Calculations on Cs2Li3GaO4 [#72] with r2SCAN yield a net magnetization of 0.00 μB per atom. With r2SCAN, we obtain for Cd2Ru2O7 [#227] a mass per unit volume of 6.88 g/cm^3 and a cohesive energy per atom of 4.35 eV/atom. With r2SCAN+rVV10, we obtain for SrPb2WO6 [#146] a mass per unit volume of 8.64 g/cm^3, an energy relative to competing phases of 79 meV atom⁻¹ and a cohesive energy per atom of 5.52 eV/atom. With r2SCAN, we obtain for RbNbWO6 [#3] a mean atomic volume of 13.8 Å³ per atom. With PBEsol, we obtain for Ba2GeSe2S2 [#11] a mean atomic volume of 28.1 Å³ per atom. With r2SCAN+D3(BJ), we obtain for GaAl2P3 [I-4m2] a computed lowest direct band-gap energy E_dir of 2.189 eV. With MS2, we obtain for Na [#12] an average DOS within approximately ±0.4 eV of the Fermi level of 0.464 states/eV per atom. Calculations on SrCuSeF [#129] with r2SCAN+rVV10 with independent particles and HSE06's gap, at long wavelengths yield a long-wavelength birefringence in the independent-particle approximation of 0.133 and a long-wavelength refractive index (IPA) of 2.31. Calculations on a (11-21)-oriented surface of Pt5Ga [#193] with r2SCAN yield a surface formation energy of 1.58 J m-2. Calculations on WMoN2 [Pmm2] with PET-OMat-S (machine-learned potential) yield a wavenumber of the lowest-lying optical phonon at the Brillouin zone centre (negative if imaginary) of 123.1 cm⁻¹. Calculations on β-LiAsSe2 with r2SCAN, of the electrons alone yield a real part of the refractive index of 3.075 and a birefringence δ of 0.653. Calculations on Cs2RaSbBr [#156] (no spin) with r2SCAN+rVV10 yield a computed bandgap of 0.46 eV. Calculations on Ta2Mo3 [#166] with PET-OMat-S (machine-learned potential) yield a wavenumber of the lowest-lying optical phonon at the Brillouin zone centre (negative if imaginary) of 147.6 cm⁻¹. Calculations on Li4PtAg [#164] with r2SCAN yield an unscreened plasma frequency ωp from the r²SCAN functional of 5.68 eV, a ρ(300 K) for 8 nm × 8 nm wire from r2SCAN of 14.5 μΩ-cm, a Ziman resistivity ρe-ph at T = 77 K (r²SCAN) of 1.74 μΩ-cm, a temperature coefficient of the phonon-limited resistivity at room temperature in r2SCAN of 0.376 % per K, a τ_Drude (300 K, r2SCAN) of 13.9 fs and an electrical resistivity anisotropy ratio (max/min) of 1.76. Calculations on Li15Ca5YF28 [#99] with r2SCAN yield an E_form of -3.58 eV/atom. Calculations on NaYCu2O4 [#65] with r2SCAN+rVV10 yield a largest atom-resolved magnetic moment of 0.48 Bohr magnetons, a saturation magnetisation μ_0M_s of 0.00 T and an energy by which FM order is favored over the best competing order of -47 meV per magnetic atom. Calculations on KCr2P2 [#139] with r2SCAN+rVV10 yield an E_form of -0.53 eV/atom. Calculations on Pd6SiGe2 [#143] with PBE yield an E_form of -0.57 eV/atom. Calculations on Li(NH3)Cl [Cmc21] with vdW-DF-cx yield a net magnetization of 0.00 μB per atom. Calculations on K4CuCl3 [#221] with r2SCAN+rVV10 yield a maximum eigenvalue of the hole effective-mass tensor of 3.06 m₀, a splitting between the top two valence bands at the VBM of 0.25 eV, a minimum interband spacing to the next-higher band over near-edge electron states of 0.57 eV and a smallest separation ΔE_min to the next band for near-edge hole states of 0.15 eV. With PBEsol, we obtain for ε-ZrH2 an average DOS within approximately ±0.2 eV of the Fermi level of 0.193 states/eV per atom, a shear modulus (VRH average) of 36.99 GPa, a Young's modulus E in the Hill approximation of 102.1 GPa, a stiffness matrix element C11 of 246.2 GPa, a stiffness matrix element C12 of 96.25 GPa and a stiffness matrix element C13 of 113.0 GPa. With PBE, we obtain for Rb4CrS4 [P-421c] an E_form of -0.99 eV/atom. With PBEsol, we obtain for chalcopyrite Ga0.5Al0.5As a mean atomic volume of 22.8 Å³ per atom. Calculations on TaSb [#187] with PBEsol, at 300 K with vibrations yield an atomic volume at room temperature with phonon contributions (PBEsol) of 20.63 Å³ per atom. Calculations on ordered Ga0.5Al0.5N [#160] with PBE yield a computed bandgap of 2.72 eV. With PBEsol, we obtain for fergusonite LaNbO4 (at 8 GPa) a mean atomic volume of 12.8 Å³ per atom. Measurements on LaNbO4 (C2/c) at ambient pressure find a volume of 13.85 Å³/atom (diffraction). Calculations on ZnSiN2 [#156] (-1% biaxial strain in the (10-10) plane) with PBE+D3(BJ) yield a mean atomic volume of 10.4 Å³ per atom. Calculations on MgIrAl [#62] with r2SCAN yield a computed bandgap of 0.00 eV. Calculations on Cs3LiAg2Te3 [#63] with r2SCAN+rVV10 yield a net magnetization of 0.00 μB per atom. With r2SCAN, we obtain for Li5CoN2 [#47] a largest atom-resolved magnetic moment of 1.50 Bohr magnetons, a saturation magnetisation μ_0M_s of 0.00 T and an energy by which FM order is favored over the best competing order of -251.2 meV per magnetic atom. With r2SCAN+rVV10, we obtain for AgMo6S8 [#148] a mass per unit volume of 5.79 g/cm^3, an energy relative to competing phases of 39 meV atom⁻¹, a cohesive energy per atom of 5.01 eV/atom and a DOS(EF) of 0.49 per eV per atom. With r2SCAN, we obtain for Li2RhSi2 [#141] a mean atomic volume of 14.1 Å³ per atom.